DFT results

rutile tin dioxide (space group P4_2/mnm), at 5 GPa | PBEsol | computed direct band gap: 1.136 eV [lab value: SnO2 (P42/mnm) at ambient pressure: band gap = 3.5 eV (approximate)]
Ga5In3S3Se5 (space group P3m1) | HSE06+D3(BJ) | computed direct band gap: 1.672 eV
α-lead(II) oxide (space group P4/nmm) | HSE06 | computed direct band gap: 3.295 eV [lab value: smallest direct gap = 2.84 eV (300 K, optical absorption)]
CdKP (space group P4/nmm) | LDA (VWN) | computed direct band gap: 0.407 eV
carbon diselenide (CSe2) (space group P4_2/mnm), at 3 GPa | LDA | computed direct band gap: 1.714 eV
CsRb3Br8 (space group Cm) | HSE06 | computed direct band gap: 2.605 eV
HgMgSe3TeZn2 (space group Cm), +1.5% biaxial strain in the (001) plane | r2SCAN | computed direct band gap: 1.300 eV
Cu2SSe3SiZn(0 1 0) surface (space group Cm), 15.4 Å film | HSE06 | computed direct band gap: 2.114 eV
BaZnO2 (space group Cmcm), -1.5% biaxial strain in the (001) plane | HSE06 | computed direct band gap: 4.054 eV | energy relative to the unstrained structure: 5.017 meV atom⁻¹ | half-trace of the in-plane stress tensor (compression negative): -3.593 GPa
HfMgO6Y2(0 1 0) surface (space group P2_1/c), 8.5 Å film | HSE06 | computed direct band gap: 4.502 eV
C20H14S2 (space group P2_1/c), at 1 GPa | r2SCAN+D3(BJ) | computed direct band gap: 1.104 eV
AlIn3P2Sb2 (space group Cmm2) | evGW0@r2SCAN | computed direct band gap: 0.679 eV
CaHe2TiF6 (space group Fm-3m) | r2SCAN0 | computed direct band gap: 8.239 eV
Cs2AgBiBr6 (space group Fm-3m), at 1.5 GPa | LDA | computed direct band gap: 2.176 eV [lab value: Cs2AgBiBr6 (Fm-3m): smallest direct gap = 2.5 eV (film, optical absorption)]
Se3Sr4Te (space group R-3m) | TASK | computed direct band gap: 3.727 eV
β-cristobalite SiO2 (space group I-42d) | LDA | computed direct band gap: 5.725 eV [lab value: SiO2 (P42/mnm): optical gap = 8.75 eV (single crystal, 290 K, optical absorption threshold)]
AlInPSb (space group Pmc2_1) | B3PW91 | computed direct band gap: 1.450 eV
chalcopyrite AuInS2, on the lattice of AgInS2 | HSE06 | computed direct band gap: 0.282 eV
Ge5N8Si (space group Pm) | evGW0@r2SCAN | computed direct band gap: 4.837 eV
carbon dioxide (CO2) (space group Cc) | DD-PBE0 | computed direct band gap: 11.36 eV
Hf3TiS4Se4 (space group P-3m1), +1% biaxial strain in the (0001) plane | HSE06+D3(BJ) | computed direct band gap: 0.863 eV
FNS (space group P-42_1c), at 2 GPa | r2SCANh | computed direct band gap: 4.762 eV | median ħω of optical transitions: 9.909 eV
ZnZrF6 (space group R-3) | HSE06 | computed direct band gap: 8.795 eV
AsCoO4 (space group Imma) | r2SCAN | computed direct band gap: 2.195 eV
CaIMgSb, isolated sheet, two layers, parallel, I over Sb | HSE06+D3 | computed direct band gap: 2.733 eV | interlayer binding energy of the bilayer: 0.125 J/m²
H2PdSr (space group R-3m), on the lattice of BaPdH2 | BEEF-vdW | computed direct band gap: 1.201 eV
SrGe2Br5Cl (space group Cm) | HSE06 | computed direct band gap: 3.609 eV
hafnium triselenide (HfSe3) (space group P2_1/m), isolated sheet, 1 layer | mBEEF | computed direct band gap: 1.067 eV
LiYS2 (space group P4/mmm) | MN15-L | computed direct band gap: 0.985 eV
GaN2Sc (space group Cmmm) | GW (G0W0 from HSE06) | computed direct band gap: 2.277 eV
Sc3InN4 (space group Pmmm), -1.2% biaxial strain in the (010) plane | HSE06 | computed direct band gap: 1.842 eV
AuBr3Rb4 (space group Cmmm), on the lattice of Cs4AuBr3 | PBEsol | computed direct band gap: 3.363 eV